First-principles data

CCr3Sn (Cmcm) | r2SCAN | net moment 0.00 μB/atom
Al13Cr4Ge4 (F-43m) | r2SCAN | net moment 0.12 μB/atom
Ga3PtZr4 (Imm2) | r2SCAN | net moment 0.00 μB/atom
Sr3CoIrO6 (C2/c) | r2SCAN+U | net moment 0.36 μB/atom
Rb2CuICl3 (Aea2) | r2SCAN+rVV10 | net moment 0.00 μB/atom
AgBaMgSr (Amm2) | r2SCAN | net moment 0.04 μB/atom
GdPtSi (I41md), (110) surface plane, 11.6 Å slab | HSE06 | net moment 2.41 μB/atom
Cd5SSe4 (P3m1) | r2SCAN+rVV10 | net moment 0.00 μB/atom
CoFe3Ni6 (P21/m) | r2SCAN | net moment 1.49 μB/atom
AcClO4Ru (C2/m) | r2SCAN | net moment 0.00 μB/atom
Co7Cr (P-6m2) | r2SCAN | net moment 1.01 μB/atom
AlSiY2 (Pmc21) | r2SCAN | net moment 0.00 μB/atom
CeGdS2Se4 (Amm2) | r2SCAN+rVV10 | net moment 0.95 μB/atom
Cl8Fe2Mn (C2/m) | r2SCAN+U+rVV10 | net moment 0.00 μB/atom
NiO8RbTc2 (C2/m) | r2SCAN+U | net moment 0.08 μB/atom
L21 Co2FeGe | HISS | net moment 1.50 μB/atom; vs experimental value: saturation moment per atom 1.385 μB (full-Heusler)
Mn2PtSe6 (C2/m) | r2SCAN+rVV10 | net moment 0.00 μB/atom
MnSe3Sn (P21/m) | r2SCAN+rVV10 | net moment 0.00 μB/atom
Cs3CuO3 (P21/c) | r2SCAN+U | net moment 0.00 μB/atom
Al2Ti7O15 (C2/m) | r2SCAN (remark: the magnetic order is undecided) | net moment 0.13 μB/atom
GaMoO6Sn (P42nm) | r2SCAN+U | net moment 0.00 μB/atom
CCd3Mn9N2 (P-3m1) | r2SCAN | net moment 2.12 μB/atom
Mn2PdZn9 (C2/m) | r2SCAN | net moment 0.00 μB/atom
Ga4Se3Te (P63mc) | r2SCAN+rVV10 | net moment 0.00 μB/atom
F4MnZn (P-1) | r2SCAN50 (remark: not the ground state) | net moment 0.83 μB/atom
cryolite-type sodium hexafluorochromate(III) | HSE06 (remark: the magnetic order is undecided) | net moment 0.30 μB/atom
NaIr4Sb12 (Im-3) | r2SCAN | net moment 0.00 μB/atom
Ag3VCl7 (Cm) | r2SCAN+U+rVV10 | net moment 0.09 μB/atom
NaO6Pb2Pu (R3) | r2SCAN | net moment 0.10 μB/atom
C2Pb2TiZr2 (P-3m1) | r2SCAN | net moment 0.00 μB/atom
Hf2TaC2N (P63/mmc) | r2SCAN | net moment 0.00 μB/atom
BiCaLi2PbPd2Y (P-4m2) | r2SCAN+rVV10 | net moment 0.00 μB/atom